DFT results

We ran r2SCAN with HSE06 band edges on N_{O} in RbZn2HP2O8 (space group P-1) (site 2i at 0.43 0.7 0.55, in the growth that favours it most) and found that its midgap formation energy is 3.55 eV.

When ordered In0.75Ga0.25As (space group P-43m) is calculated with r2SCAN+rVV10, the ΔEf is -0.09 eV atom⁻¹.

When PtPd3Ba8 (space group R-3m) is calculated with r2SCAN+rVV10, the volume-normalized absorption cross section of a small nanosphere in water (400–700 nm) is 33 μm²/μm³ and the volume-normalized absorption cross section of a small nanosphere in water (700–1350 nm) is 11 μm²/μm³.

We ran r2SCAN on Al2Pd2Ce (space group P4/nmm) and found that its absorptive part of the interband relative permittivity at 0.5 eV is 97, its absorptive part of the interband relative permittivity at 0.75 eV is 53, its absorptive part of the interband relative permittivity at 1 eV is 36, its absorptive part of the interband relative permittivity at 1.25 eV is 24, its absorptive part of the interband relative permittivity at 1.5 eV is 19 and its absorptive part of the interband relative permittivity at 2 eV is 13.

When n-type conduction in cubic La2O3 is calculated with r2SCAN + spin-orbit coupling, the absolute Seebeck coefficient S(T = 300 K) at doping level N = 1e+18 cm⁻³ is -446 μV/K, the absolute Seebeck coefficient S(T = 300 K) at doping level N = 1e+19 cm⁻³ is -252 μV/K and the absolute Seebeck coefficient S(T = 300 K) at doping level N = 1e+20 cm⁻³ is -93 μV/K.

In the lab, Sn3La (Pm-3m) shows an electron–phonon coupling constant of 0.8 (by McMillan's formula, experimental value quoted from Toxen et al.) and a superconducting temperature of 6.4 K (roughly). We ran r2SCAN on AuCu3-type Sn3La and found that its EPC constant λ is 1.11, its relative contribution of the three lowest phonon branches to λ is 42 %, its critical temperature for superconductivity is 6.4 K, its anisotropic Tc is 6.5 K, its superconducting transition temperature from the McMillan formula is 6.4 K and its Tc^AD is 6.8 K.

We ran r2SCAN+rVV10 with HSE06 band edges on F_{S} in ordered Hg0.5Cd0.5Se0.5S0.5 (space group R3m) and found that its (+1/0) thermodynamic transition level above the valence band edge is 0.69 eV and its donor ionization energy (+1/0) is 0.01 eV.

We ran r2SCAN on Ga3NiCa3Si2 (space group P-62m) and found that its absorptive part of the interband relative permittivity at 0.5 eV is 10, its absorptive part of the interband relative permittivity at 0.75 eV is 17, its absorptive part of the interband relative permittivity at 1 eV is 23, its absorptive part of the interband relative permittivity at 1.25 eV is 33, its absorptive part of the interband relative permittivity at 1.5 eV is 26 and its absorptive part of the interband relative permittivity at 2 eV is 30.

When Ga2ZnTeO6 (space group C2/c) is calculated with r2SCAN, the ratio of bulk to shear moduli (K/G) is 2.36, the vl is 5.41 km/s, the vt is 2.81 km/s, the average sound velocity is 3.15 km/s, the Debye temperature is 409 K and the glass limit of κ_lat is 1.2 W/(m·K).

When ordered Hg0.5Zn0.5Te (space group Pmc21) is calculated with r2SCAN+rVV10 shifted to the HSE06 gap, the calculated energy difference ΔE (absorption onset minus band gap) is 0.12 eV, the direct absorption onset at α = 10 μm⁻¹ is 2.38 eV, the absorption coefficient at 589 nm from direct transitions is 6.7 per μm and the ideal solar cell efficiency for a 0.5 μm thick absorber with direct absorption only is 28.1 %.

When NiSrAs2 (space group Cmcm) is calculated with r2SCAN, the elastic modulus c44 is 22.9 GPa, the elastic modulus c55 is 28.4 GPa and the elastic modulus c66 is 50.9 GPa.

We ran rev-vdW-DF2 on La2AsBr2 (space group P-3m1) and found that its ΔEf is -1.96 eV atom⁻¹.

We ran MS2 on ZrAuGa (space group F-43m) and found that its ΔEf is -0.63 eV atom⁻¹.

We ran PET-OMAD-S+D3(BJ) (machine-learned potential) on ordered Mg0.5Cd0.5Se0.25Te0.75 (space group Amm2) and found that its transverse elastic wave velocity in the polycrystal is 1.500 km/s and its Debye temperature derived from elastic moduli is 160.8 K.

When F on O's site next to a vacancy of Hf in HfO2 (space group Pca21) is calculated with HSE06 (remark: the host may rearrange around F_O–v_Hf(0); F_O–v_Hf can rearrange into a lower defect), the acceptor ionization energy (0/-1) is 1.72 eV and the (0/-1) thermodynamic transition level below the conduction band edge is 4.37 eV.

When AlHg2CuTe4 (space group I-42m) (temperature: 600, bands: hse06, carriers: holes, doping: 19) is calculated with derived from AMSET without the carriers' screening of phonons (r2SCAN's bands fitted to HSE06's, with spin-orbit coupling), and from the phonons' Boltzmann equation (r2SCAN), the peak p-type ZT at 600 K with the lattice thermal conductivity scaled from 300 K is 0.63.

We ran r2SCAN on Ca2RhTiO6 (space group P21/c) and found that its elastic modulus c44 is 99.6 GPa, its elastic modulus c55 is 81.2 GPa, its elastic modulus c66 is 98.2 GPa, its elastic modulus c15 is -2.0 GPa, its elastic modulus c25 is -6.4 GPa and its elastic modulus c35 is 10.1 GPa.

We ran r2SCAN+rVV10 on LiNbO3-type TiMgO3 and found that its G-modulus is 92 GPa and its elastic modulus (E) is 237 GPa.

We ran HSE06 on KNaZnP2O7 (space group P21/c) and found that its calculated minimum direct band gap is 6.38 eV and its calculated band gap with SOC is 6.25 eV.

We ran r2SCAN+U on Co2NiLi3O6 (space group C2/m) and found that its conduction-band effective mass is 2.50 m0.

When Ga4Zn3Sc2 (space group Cmce) is calculated with r2SCAN, the hyperbolic bandwidth is 0.00 eV and the interband ε2 averaged over 800–2500 nm is 51.

In experiments on unstrained PdTiGe (P-62m), the volume is 15.52 Å³/atom (293 K, diffraction). We ran HSE12s on PdTiGe (space group P-62m) (+0.8% uniaxial strain along [0001]) and found that its volume per atom is 15.4 Å³/atom.

When Bi4Cs6O9 (space group P-1) is calculated with r2SCAN, the elastic modulus c45 is -0.2 GPa, the elastic modulus c46 is -0.1 GPa and the elastic modulus c56 is -1.1 GPa.

When the As_{Si}–V_{Si} pair in α-quartz SiO2 is calculated with HSE06 (remark: As_Si–v_Si(+1) may not be converged), the binding energy for As_{Si} (q = +1) + V_{Si} (q = 0) ⇌ (As_{Si}-V_{Si}) (q = +1) (isolated defects minus complex) is 0.88 eV.

We ran r2SCAN on a small hole polaron in Ba2MgB2O6 (space group R-3m) and found that its polaron binding energy is 0.44 eV, its energy level above the valence band maximum is 1.58 eV and its strain energy of the distorted lattice is 1.14 eV.

Measurements on Co2As (phase not stated) find a formation enthalpy of -13.5 kcal/mol, or -0.195 eV/atom (298 K). When Co2As (space group Amm2) is calculated with r2SCAN, the ΔEf is 0.00 eV atom⁻¹.

When Pd2As2O7 (space group C2/m) is calculated with r2SCAN, the G-modulus is 29.4 GPa, the elastic modulus (E) is 75.6 GPa, the Poisson's ratio is 0.29, the ρ_calc is 5.06 g cm⁻³, the inverse volume compressibility is 35.4 GPa and the universal anisotropy is 8.8.

We ran r2SCAN on Al2Ca5Si2N8 (space group Pbcn) and found that its axial strain εa (%) at a volume strain of 1% is 0.37, its relative change in lattice constant b (%) for a volume expansion of 1% is 0.31 and its percent c-axis strain at 1% volumetric strain is 0.33.

When V_{O} in CaZrS3O12 (space group R3c) (site 18b at 0.03 0.21 0.56) is calculated with r2SCAN with HSE06 band edges (remark: further charges may be stable), the zero-phonon energy for electron capture at a centre of charge +1 is 4.20 eV, the dFC (electron capture, initial charge state +1) is 2.13 eV, the avg. phonon energy (e⁻ capture at q = +1) is 84 meV, the vertical emission energy for radiative electron capture by the +1 state is 2.08 eV and the photoluminescence linewidth at 300 K for recombination of a conduction-band electron with the defect in charge state +1 is 1.03 eV.

We ran r2SCAN+rVV10 on BiSc3Sb2 (space group Immm) and found that its D(EF) is 0.15 per eV per atom.

When NbBaNO2 (alloy, Pm-3m) is measured, the band gap is 1.79 eV (diffuse reflectance). We ran rSCAN on NbBaNO2 (space group P4mm) and found that its calculated bandgap is 1.99 eV.

We ran r2SCAN+U shifted to the HSE06 gap on MnNiY2O6 (space group C2/m) and found that its direct absorption onset at α = 1 μm⁻¹ is 3.23 eV, its calculated energy difference ΔE (absorption onset minus band gap) is 0.47 eV, its direct absorption onset at α = 10 μm⁻¹ is 3.41 eV, its absorption coefficient at 589 nm from direct transitions is 0.00 per μm and its ideal solar cell efficiency for a 0.5 μm thick absorber with direct absorption only is 2.3 %.